Computed values

1. IrCoZrSc in F-43m: r2SCAN J_s 0.18 T, spin polarisation P(E_F) 73 %
2. La4SiBi2 in I-42d: r2SCAN+rVV10 J_s 0.082 T, spin polarisation P(E_F) 3 %
3. Pt3PdRh3 in R-3: r2SCAN J_s 0.48 T, spin polarisation P(E_F) 20 %
4. VKRb2H6 in Fm-3m: r2SCAN J_s 0.14 T
5. ULa3Rb3Te8 in R-3m: r2SCAN+rVV10 J_s 0.037 T
6. ScU3Sb5 in P63/mcm: r2SCAN+rVV10 J_s 0.38 T, spin polarisation P(E_F) 54 %
7. Os3CoY2 in R-3m: r2SCAN J_s 0.13 T, spin polarisation P(E_F) -32 %
8. TcCdSr2O6 in P-1: r2SCAN J_s 0.086 T, spin polarisation P(E_F) 100 %
9. OsInBa2O6 in Fm-3m: r2SCAN J_s 0.00 T, magnetic energy difference ΔE = E_other − E_FM (lowest-energy other order) -33 meV per magnetic atom
10. perovskite TiYO3: r2SCAN J_s 0.20 T [lab value: saturation moment per atom 0.166 μB (single crystal)]
11. EuBa3F10 in P-1: r2SCAN J_s 0.25 T, spin polarisation P(E_F) 100 %
12. GaCo8Fe4Ge3 in R-3m: r2SCAN J_s 1.45 T, spin polarisation P(E_F) 100 %
13. MnLiNaSe3 in P21/m: r2SCAN J_s 0.28 T, spin polarisation P(E_F) 100 %
14. Co6YLa in R3m: r2SCAN J_s 0.77 T, spin polarisation P(E_F) -48 %
15. Ba2NpSnS6 in P21/c: r2SCAN+rVV10 J_s 0.13 T
16. CoFeSc6 in I4/mmm: r2SCAN J_s 0.22 T, spin polarisation P(E_F) 67 %
17. SnPt2Ba5 in I4/mcm: r2SCAN J_s 0.010 T, spin polarisation P(E_F) -7 %
18. C18H38Cl4CrO4Zn2 in P-1: r2SCAN+rVV10 J_s 0.076 T
19. PuAg2Cl6 in P21/c: r2SCAN+rVV10 J_s 0.20 T
20. SnCeOSe2 in P4/nmm: r2SCAN+rVV10 J_s 0.060 T, spin polarisation P(E_F) 79 %
21. TaCu2Se4 in P-42m: r2SCAN+rVV10 J_s 0.047 T, spin polarisation P(E_F) -25 %
22. Fe2OF3 in Cmcm: r2SCAN+U J_s 0.17 T
23. U3PaTl3S8 in R-3m: r2SCAN+rVV10 J_s 0.27 T
24. IrCs2Br2F4 in I4/mmm: r2SCAN+rVV10 J_s 0.055 T